First-principles data

When UCd2O5 (C2/c, #15) (+2% biaxial strain in the (001) plane) is calculated with HISS+SOC, the calculated minimum direct band gap is 4.457 eV and the direction-averaged hole mass m_h (harmonic mean) is 2.365 m₀.
When Pd5Pt3 (I-4m2) is calculated with r2SCAN, the DOS at the Fermi level (SOC included) is 1.70 per eV per atom.
We ran r2SCAN on YMgPd2In4 (Amm2) and found that its unscreened plasma frequency is 4.42 eV, its v_F,rms is 6.74 ×10⁵ m/s, its resistivity–mean free path product (ρλ) is 18.1 ×10⁻¹⁶ Ω m², its smallest principal plasma frequency is 3.70 eV, its largest principal value of ω_p is 4.97 eV and its best-axis ρλ is 15.0 ×10⁻¹⁶ Ω m².
We ran r2SCAN+U on Tl2CoF4 (C2/m) and found that its mean Bader charge on thallium atoms is 0.86 e, its mean Bader charge on cobalt atoms is 1.53 e and its mean Bader charge on fluorine atoms is -0.81 e.
When a Fe interstitial (Fe_i) in zinc-blende CdS (F-43m, #216) is calculated with r2SCAN with HSE06 band edges (remark: further charges may be stable), the (2+/3+) charge transition level above the VBM is 0.35 eV, the (2+/3+) charge transition level below the CBM is 1.76 eV, the (1+/2+) charge transition level above the VBM is 1.49 eV and the (1+/2+) charge transition level below the CBM is 0.62 eV.
When electrons in C12H2AgBr2N4 (P-1, #2) is calculated with HSE06+SOC, the thermopower at 900 K for a doping level of 1e+18 cm⁻³ is 41 μV/K, the thermopower at 900 K for a doping level of 1e+19 cm⁻³ is -21 μV/K, the thermopower at 900 K for a doping level of 1e+20 cm⁻³ is -235 μV/K and the thermopower at 900 K for a doping level of 1e+21 cm⁻³ is -72 μV/K.
We ran r2SCAN shifted to the HSE06 gap on YbAcON (Pca2_1, #29) and found that its refractive index at 589 nm for light polarized along a is 2.35, its index of refraction for b-polarized light (589 nm) is 2.09 and its refractive index along the c axis at 589 nm is 2.14.
We ran r2SCAN on Pd9Cu2Bi (P4/mmm, #123) and found that its d_NN(Pd–Cu) is 2.67 angstrom, its shortest Pd–Pd bond length is 2.69 angstrom and its d_NN(Pd–Bi) is 2.83 angstrom.
We ran r2SCAN on ThOS (P4/nmm, #129) and found that its calculated smallest direct gap including spin–orbit coupling (SOC) is 1.41 eV. In the lab, ThOS (P4/nmm) shows a band gap of 2.22 eV (single crystal, single-crystal optical absorption).
When SrS3 (P-42_1m, #113) is calculated with HSE06, the calculated E_g is 2.58 eV.
When a-Ta21.4Zr8.3O70.2 is calculated with r2SCAN+rVV10 (remark: a learned potential made the glass), the k_min(300 K) in the Cahill-Pohl model is 0.81 W m⁻¹ K⁻¹, the high-temperature limit of the Cahill-Pohl minimum thermal conductivity is 0.88 W m⁻¹ K⁻¹, the longitudinal elastic wave speed is 4.25 km s⁻¹ and the shear wave velocity is 2.34 km s⁻¹.
We ran r2SCAN+rVV10 with HSE06 band edges on a tetragonal Cs2HgO2 (001)/tetragonal RbAlF4 (001) junction and found that its VBO (Cs2HgO2 − RbAlF4) is 4.66 eV and its CBO (Cs2HgO2 − RbAlF4) is -1.59 eV.
We ran r2SCAN on FeRh9Pt2 (P4/mmm, #123) and found that its abs(m_spin) on Fe (SOC) is 3.38 μB and its total spin mag. moment incl. SO coupling is 4.16 μB per formula unit.
When InS (P6_3/mmc, #194) is calculated with r2SCAN+rVV10, the elastic tensor component C11 is 81.8 GPa, the elastic tensor component C12 is 28.4 GPa, the elastic tensor component C13 is 13.9 GPa, the elastic tensor component C33 is 36.9 GPa and the elastic tensor component C44 is 10.3 GPa.
We ran r2SCAN on TlTm2CuS4 (Cmcm) and found that its electron effective mass m_e* along the a direction is 0.29 m₀, its electron effective mass along [010] is 0.86 m₀ and its electron effective mass along c is 6.2 m₀.
When holes in AuInS (P2_1/c, #14) is calculated with r2SCAN+SOC (remark: The undoped crystal's own electrons and holes change the coefficient by 10 μV/K or more up to 10¹⁸ per cm³ at 900 K, and the second set's often at heavier doping and lower temperature too. Those values hang on the gap, and on giving electrons and holes the same relaxation time. r2SCAN usually makes a gap too narrow. HSE06 gives these bands a gap of 1.37 eV), the max. power factor/τ (Seebeck magnitude ≥ 100 μV/K, T = 300 K) is 19 ×10¹⁰ W/(m K² s).